r2SCAN meta-GGA gives FrNa2AsS4 (space group I-42m) (+2.25% biaxial strain in the (100) plane) a cell volume per atom of 30.0 Å3/atom.
r2SCAN meta-GGA gives Zn5CdGeO8 (space group Immm) a cell volume per atom of 10.8 Å3/atom.
r2SCAN meta-GGA predicts that La8RhAg2 (space group C2/m) has a cell volume per atom of 31.6 Å3/atom.
r²SCAN+rVV10 gives CsBiS2 (space group R-3m) a cell volume per atom of 30.1 Å3/atom.
MS0 predicts that PdCu2Sn2 (space group P-6m2) has a cell volume per atom of 17.5 Å3/atom.
SG4 gives TlNa2Bi (space group Pmmn) a cell volume per atom of 27.5 Å3/atom.
r2SCAN meta-GGA gives HfNbVMoO6 (space group R3) a cell volume per atom of 11.6 Å3/atom.
TM predicts that CaYIr4 (space group F-43m) has a cell volume per atom of 17.6 Å3/atom.
r2SCAN meta-GGA predicts that Fe2CoPd9 (space group P4/mmm) has a cell volume per atom of 14.3 Å3/atom.
HSE06 hybrid DFT gives Al4PAsSb2 (space group Pmm2) a cell volume per atom of 25.3 Å3/atom.
DFT (PBEsol) gives TiAs (titanium monoarsenide) (space group P63/mmc) (+4.5% uniaxial strain along [11-20]) a cell volume per atom of 17.1 Å3/atom.
r2SCAN meta-GGA gives NdTb3Zn2 (space group P4/mmm) a cell volume per atom of 26.3 Å3/atom.
HSE06 hybrid DFT gives InBiS2 (space group C2/m) (at 8 GPa) a cell volume per atom of 22.6 Å3/atom.
PET-OMat-S (machine-learned potential) predicts that Cu2CdTiS4 (space group I-42m) has a cell volume per atom of 20.5 Å3/atom.
r²SCAN+rVV10 predicts that In2PaI4Cl2 (space group C2/m) has a cell volume per atom of 38.0 Å3/atom.
rVV10 gives C4HN5 (space group P21/c) a cell volume per atom of 12.2 Å3/atom. In the lab, it shows a volume of 12.52 Å³/atom (110 K, diffraction).
r2SCAN meta-GGA gives face-centered cubic platinum a cell volume per atom of 15.3 Å3/atom. As measured, it has a volume of 15.09 Å³/atom (diffraction).
r2SCAN meta-GGA gives Co2AuSe4 (space group Fd-3m) a cell volume per atom of 18.9 Å3/atom.
r²SCAN+rVV10 gives BiBr2F (space group Immm) a cell volume per atom of 29.5 Å3/atom.
HSE06 hybrid DFT gives LuHf3Pd4 (space group Cm) a cell volume per atom of 19.1 Å3/atom.
r2SCAN meta-GGA predicts that YW4B (space group C2/m) has a cell volume per atom of 16.3 Å3/atom.
r²SCAN+D3(BJ) predicts that Mg2GaPN4 (space group Pmn21) (+0.8% biaxial strain in the (001) plane) has a cell volume per atom of 11.0 Å3/atom.
DFT (PBEsol) gives Ta2Ni4Al3Ga3 (space group I4/mmm) a cell volume per atom of 13.2 Å3/atom.
r²SCAN+rVV10 predicts that ErI3 (space group C2/m) has a cell volume per atom of 41.6 Å3/atom.